DFT results

KTlNiCl6 in P-31c, trigonal by r²SCAN+U+rVV10 -> convex hull distance ΔE_hull 15 meV atom⁻¹, density 3.48 g/cm3, SOC-corrected formation energy -1.221 eV atom⁻¹
CsRbNiH6 in P3m1 by r²SCAN+rVV10 -> convex hull distance ΔE_hull 39 meV atom⁻¹, cohesion energy 2.52 eV atom⁻¹, density 3.37 g/cm3
CsAuH4 in C2/c by r²SCAN -> convex hull distance ΔE_hull 36 meV atom⁻¹, cohesion energy 2.43 eV atom⁻¹, density 4.55 g/cm3, SOC-corrected formation energy -0.200 eV atom⁻¹
Na2SiO2(OH)2·4H2O in P-1, triclinic by r²SCAN+rVV10 -> convex hull distance ΔE_hull 3 meV atom⁻¹, cohesion energy 4.05 eV atom⁻¹, density 1.82 g/cm3 [lab value: density = 1.75 g/cm³ (triclinic)]
CaLaTiO4 in Aem2, orthorhombic by r²SCAN+U -> convex hull distance ΔE_hull 77 meV atom⁻¹, density 5.11 g/cm3
CaMo3O(PO4)3 in P2_1/m, monoclinic by r²SCAN+U -> convex hull distance ΔE_hull 43 meV atom⁻¹, density 4.01 g/cm3
C3H9Cl2CuNO2 in P2_1/c, monoclinic by r²SCAN+rVV10 -> convex hull distance ΔE_hull 152 meV atom⁻¹, cohesion energy 3.95 eV atom⁻¹, density 1.99 g/cm3
K2GeBr2Cl2 in I4/mmm by r²SCAN+rVV10 -> convex hull distance ΔE_hull 40 meV atom⁻¹, cohesion energy 3.18 eV atom⁻¹, density 2.93 g/cm3
LiInZrBr6 in P-31c, trigonal by r²SCAN+rVV10 -> convex hull distance ΔE_hull 36 meV atom⁻¹, cohesion energy 3.55 eV atom⁻¹, density 4.06 g/cm3
Tl2MoF5 in C2/c, monoclinic by r²SCAN+U -> convex hull distance ΔE_hull 0.0 meV atom⁻¹, density 6.88 g/cm3, SOC-corrected formation energy -2.355 eV atom⁻¹
Na2PaUO6 in P2_1/c, monoclinic by r²SCAN -> convex hull distance ΔE_hull 11 meV atom⁻¹, cohesion energy 6.33 eV atom⁻¹, density 7.10 g/cm3, SOC-corrected formation energy -3.250 eV atom⁻¹
Na2PbHfTe4 in P2/m, monoclinic by r²SCAN+rVV10 -> convex hull distance ΔE_hull 31 meV atom⁻¹, cohesion energy 3.67 eV atom⁻¹, density 6.37 g/cm3, SOC-corrected formation energy -0.881 eV atom⁻¹
Ca5Si2N6 in C2/c, monoclinic by r²SCAN -> convex hull distance ΔE_hull 0.0 meV atom⁻¹, cohesion energy 5.08 eV atom⁻¹, density 3.07 g/cm3
CaMn2O4 in P2_1/m, monoclinic by r²SCAN+U -> convex hull distance ΔE_hull 41 meV atom⁻¹, density 4.10 g/cm3 [lab value: CaMn2O4 (marokite, Pbcm): density = 4.64 g/cm³ (measured specific gravity)]
FrIF4 in I4/mcm, tetragonal by r²SCAN -> convex hull distance ΔE_hull 0.0 meV atom⁻¹, density 4.67 g/cm3, SOC-corrected formation energy -2.020 eV atom⁻¹
Li2PaSe3 in Immm, orthorhombic by r²SCAN -> convex hull distance ΔE_hull 0.0 meV atom⁻¹, cohesion energy 4.41 eV atom⁻¹, density 5.72 g/cm3, SOC-corrected formation energy -1.559 eV atom⁻¹
Rb2CoAgH6 in P-3m1, trigonal by r²SCAN -> convex hull distance ΔE_hull 0.0 meV atom⁻¹, cohesion energy 2.52 eV atom⁻¹, density 3.77 g/cm3
BaBeO2 in P3_121, trigonal by r²SCAN -> convex hull distance ΔE_hull 160 meV atom⁻¹, cohesion energy 5.64 eV atom⁻¹, density 5.32 g/cm3
BiCu2Cl6 in C2 by r²SCAN+U+rVV10 -> convex hull distance ΔE_hull 56 meV atom⁻¹, density 4.12 g/cm3, SOC-corrected formation energy -0.816 eV atom⁻¹
K2TaPN4 in I-4 by r²SCAN -> convex hull distance ΔE_hull 0.0 meV atom⁻¹, cohesion energy 4.98 eV atom⁻¹, density 4.52 g/cm3, SOC-corrected formation energy -0.958 eV atom⁻¹
KPu2O7 in Pm, monoclinic by r²SCAN+U -> convex hull distance ΔE_hull 186 meV atom⁻¹, density 5.73 g/cm3
BiWO4F in C2/m, monoclinic by r²SCAN -> convex hull distance ΔE_hull 41 meV atom⁻¹, cohesion energy 5.34 eV atom⁻¹, density 6.31 g/cm3, SOC-corrected formation energy -2.040 eV atom⁻¹
Ba3In2O4S2 in I4/mmm by r²SCAN -> convex hull distance ΔE_hull 83 meV atom⁻¹, cohesion energy 4.74 eV atom⁻¹, density 5.77 g/cm3
W3O8 in Pbam, orthorhombic by r²SCAN+U (remark: One compound that might be among its lowest competing phases, W8O21 (from the Materials Project, space group Pbam, with 116 atoms in its primitive cell), went uncalculated, so the energy above the hull may be too low) -> convex hull distance ΔE_hull 25 meV atom⁻¹
Co3(P2O7)2 in P2_1/c, monoclinic by r²SCAN+U -> convex hull distance ΔE_hull 42 meV atom⁻¹, density 3.57 g/cm3
NaRh(CO3)2 in R-3, rhombohedral by r²SCAN -> convex hull distance ΔE_hull 0.0 meV atom⁻¹, cohesion energy 5.35 eV atom⁻¹, density 3.96 g/cm3
C6H7BrN2O3Pb in P2_1/c, monoclinic by r²SCAN+rVV10 -> convex hull distance ΔE_hull 172 meV atom⁻¹, cohesion energy 4.73 eV atom⁻¹, density 3.14 g/cm3, SOC-corrected formation energy -0.452 eV atom⁻¹
CsFePdF6 in P312, trigonal by r²SCAN+U -> convex hull distance ΔE_hull 43 meV atom⁻¹, density 3.92 g/cm3 [lab value: CsFePdF6 (cubic, Fd-3m): density = 4.51 g/cm³ (X-ray)]
CsCdRhBr6 in P312, trigonal by r²SCAN+rVV10 -> convex hull distance ΔE_hull 64 meV atom⁻¹, cohesion energy 2.89 eV atom⁻¹, density 4.26 g/cm3
Cs2TcI5Cl in I4mm, tetragonal by r²SCAN+rVV10 -> convex hull distance ΔE_hull 16 meV atom⁻¹, cohesion energy 2.98 eV atom⁻¹, density 4.81 g/cm3, SOC-corrected formation energy -1.108 eV atom⁻¹
NaScPuBr6 in P-31c by r²SCAN+U -> convex hull distance ΔE_hull 10 meV atom⁻¹, density 4.52 g/cm3
Ba3BiP in P2_1/c, monoclinic by r²SCAN+rVV10 -> convex hull distance ΔE_hull 35 meV atom⁻¹, cohesion energy 3.74 eV atom⁻¹, density 5.37 g/cm3, SOC-corrected formation energy -1.183 eV atom⁻¹